{"compound": "ZrW2O8", "space_group": "C2/m", "system": "at 300 K", "method": "r²SCAN+rVV10", "cubic force at classical thermal amplitudes (% of harmonic)": 14, "percentage contribution of four-phonon processes to the scattering of heat-carrying phonons": 14, "off-diagonal contribution to lattice thermal conductivity in percent": 11}
{"compound": "tetragonal HfZr₂Pd₄Sb₄", "space_group": "I4̄2m, No. 121", "method": "r²SCAN+SOC", "remark": "The undoped crystal's own electrons and holes change the coefficient by 10 μV/K or more up to 10¹⁸ per cm³ at 600 K and up to 10¹⁹ at 900 K, and the second set's often at heavier doping and lower temperature too. Those values hang on the gap, and on giving electrons and holes the same relaxation time. HSE06 gives these bands a gap of 0.77 eV", "Seebeck coefficient at zero doping and T = 600 K [uV/K]": -56, "Seebeck coefficient at zero doping and T = 900 K [uV/K]": -56}
{"compound": "monoclinic SnAs₃Te₆", "space_group": "P2₁/m, No. 11", "method": "r²SCAN+rVV10", "Sn 5s orbital occupancy per atom": 1.7, "band center ε_5s − E_F of occupied Sn states [eV]": -6.78, "Sn 5p orbital occupancy per atom": 2.2, "band center ε_5p − E_F of occupied Sn states [eV]": -4.44, "As 4s orbital occupancy per atom": 1.9, "band center ε_4s − E_F of occupied As states [eV]": -10.72}
{"compound": "LaYIr2As2", "space_group": "Imm2", "system": "1 + 1 superlattice", "method": "MS0", "electronic density of states near the Fermi level (within about 0.4 eV) [states/eV per atom]": 0.575}
{"compound": "orthorhombic Ba₂AgGaSe₅", "space_group": "Cmc2₁, No. 36", "method": "r²SCAN+SOC", "spin splitting ΔE_VB [meV]": 0.00, "conduction-band spin splitting [meV]": 0.00}
{"compound": "B2 YAu(111) slab", "system": "terminated by a half layer of Au, with Y beneath", "method": "r2SCAN", "outward relaxation of surface Au atoms relative to the slab center [Å]": -0.40}
{"compound": "BiInSbO6", "space_group": "P42nm", "method": "r2SCAN", "small-sphere absorption in water over the 400–700 nm range [μm²/μm³]": 6.2, "small-sphere absorption in water over the 700–1350 nm range [μm²/μm³]": 9.4}
{"compound": "rhombohedral Co₃MnO₈", "space_group": "R3̄m, No. 166", "system": "calculated at 300 K", "method": "r²SCAN+U+rVV10", "lattice thermal conductivity [W/mK]": 120, "κ_L (isotopically pure) [W/mK]": 120, "lattice thermal conductivity κ_L for 100 nm grains [W/mK]": 50, "thermal diffusivity α (lattice only) [mm²/s]": 43, "volumetric heat capacity at constant volume [MJ/(m³ K)]": 2.79, "heat-capacity-weighted anharmonic phonon linewidth as a percentage of frequency": 0.30}
{"compound": "orthorhombic La₂TiN₃H", "space_group": "Immm, No. 71", "method": "r2SCAN", "energy above hull (E_hull) [meV/atom]": 0.0, "cohesive energy per atom [eV atom⁻¹]": 5.65, "density [g cm⁻³]": 6.37}
{"compound": "monoclinic Ta₂WO₈", "space_group": "Cm, No. 8", "system": "biaxially strained by +1.5% in the (001) plane", "method": "PBEsol", "softest optical mode frequency at q = 0 (negative if unstable) [cm⁻¹]": -243.8}
{"compound": "tetragonal CuAuGa₂Se₄", "space_group": "I4̄, No. 82", "method": "r2SCAN", "energy spacing of the two uppermost valence bands [eV]": 0.04}
{"compound": "monoclinic NiAu₂F₈", "space_group": "P2₁/c, No. 14", "method": "r²SCAN+U", "average volume per atom [Å^3/atom]": 13.8, "measured": "volume 13.70 Å³/atom (diffraction)"}